Task: estimate the HSE06 result for orthorhombic TmMnO₃ (thulium manganese oxide) (Pnma, no. 62) (remark: 4f moments left out).
Answer: sizes of the largest moments within atomic spheres (Mn) 3.32 μB
When it is measured, the ordered moment is 3.75 μB (for Mn, at 2 K, by neutron diffraction, on a powder).

Task: estimate the r2SCAN result for hexagonal Hf₅Ge₃ (hafnium germanide) (P6₃/mcm, no. 193) (T/K = 300) (remark: metallic, and in good metals electrons carry most of the heat; the lattice part leaves out scattering by electrons, so may be too high).
Answer: electronic thermal conductivity by Wiedemann Franz at 300 K 20 W/(m K), lattice thermal conductivity 8.5 W/(m K), isotopically pure lattice thermal conductivity 8.8 W/(m K), lattice thermal conductivity in 100 nm grains 4.9 W/(m K), lattice thermal diffusivity 4.1 mm²/s, isochoric heat capacity 2.08 MJ/(m³ K) and heat capacity weighted anharmonic linewidth percent of frequency 0.62

Task: estimate the r2SCAN+U result for triclinic LiWF₆ (lithium tungsten fluoride) (P1̄, no. 2).
Answer: Curie Weiss temperature 0.16 K

Q: What does MACE-MPA-0 (machine-learned potential) give for quaternary Heusler MnCoNiSn (under biaxial strain of +1% in the (001) plane, other dimensions fixed)?
A: The lowest optical phonon at the zone centre (negative if imaginary) is 161.2 cm⁻¹.

Task: estimate the vdW-DF-C09 result for Ag4MoTe4 (I-42m).
Answer: net magnetic moment 0.2 μB/atom

Q: What does r2SCAN+rVV10 give for monoclinic Ca₆As₂PS (P2₁/c, no. 14)?
A: The electrons per atom (filled shells, As 4s) is 1.8, the band centre from the Fermi level (filled shells, As 4s) is -10.71 eV, the electrons per atom (filled shells, As 4p) is 4.9, the band centre from the Fermi level (filled shells, As 4p) is -2.56 eV, the electrons per atom (filled shells, P 3p) is 5.0 and the band centre from the Fermi level (filled shells, P 3p) is -2.68 eV.

Q: What does DD-RSH-CAM give for Ga on the Ge site (Ga_{Ge}) in antifluorite Ca₂Ge?
A: The transition level above valence band (+1/0) is 0.56 eV, the transition level below conduction band (+1/0) is 0.54 eV, the transition level above valence band (0/-1) is 0.91 eV and the transition level below conduction band (0/-1) is 0.19 eV.

Task: estimate the r2SCAN result for monoclinic Ti-Pt-Cu compound TiPt₈Cu₂ (C2/m, no. 12).
Answer: interband ε2 (3 eV) 17 and interband ε2 (5 eV) 5.5